Calculations on C15 CaAl$_2$ with vdW-DF-cx yield a polycrystalline shear modulus G of 43.4 GPa, an orientation-averaged Young's modulus of 105 GPa, a Poisson coefficient ν in the isotropic approximation of 0.206, a second-order elastic constant C$_{11}$ of 118 GPa, a second-order elastic constant C$_{12}$ of 29.7 GPa and a second-order elastic constant C$_{13}$ of 29.7 GPa. Experimentally, it has a Young's modulus of 85.5 GPa (nanoindentation) and a C11 of 97 GPa.
With r2SCAN+rVV10, we obtain for MgGeBi2 [R-3m] a crystallographic density D$_x$ of 7.94 g/cm^3, a signed distance to the hull of all other phases (positive above) of 245 meV per atom, a cohesive energy per atom of 2.63 eV atom⁻¹ and an electronic density of states at the Fermi level N(E$_F$) of 0.52 per eV per atom.
Calculations on orthorhombic CaYPtSi$_3$ [Imm2] with r2SCAN meta-GGA yield a ρλ along the worst axis of 23.2 ×10⁻¹⁶ Ω m².
Calculations on triclinic C$_{10}$H$_9$Cl$_2$NO$_3$ [P-1] with r2SCAN+rVV10 yield an average C Bader charge of 0.39 e, an average H Bader charge of 0.19 e, an average O Bader charge of -1.25 e, an average N Bader charge of -1.34 e and an average Cl Bader charge of -0.25 e.
With r2SCAN with HSE06 band edges, we obtain for K$_\text{Bi}$ in tetragonal KBi$_4$F$_{13}$ [I-4] (under the most favorable growth conditions for the defect) (remark: further charges may be stable) a formation energy at the VBM for charge state -1 of 2.93 eV and a formation energy at the VBM for charge state -2 of 4.36 eV.
With HSE06 hybrid DFT, we obtain for In2TaBr6 [P-1] a theoretical smallest direct band-gap energy E$_g$,dir of 1.30 eV.
With r2SCAN meta-GGA, we obtain for Ta3V2Mo3 [Immm] a formation energy of -0.1 eV atom⁻¹.
With r2SCAN meta-GGA, we obtain for La2RhAg [P21/m] a 5d-projected local density of states at the Fermi level per eV per lanthanum atom of 0.91, a 4f-projected local density of states at the Fermi level per eV per lanthanum atom of 0.077, a 4d-projected local density of states at the Fermi level per eV per rhodium atom of 0.19 and a 4d-projected local density of states at the Fermi level per eV per silver atom of 0.030.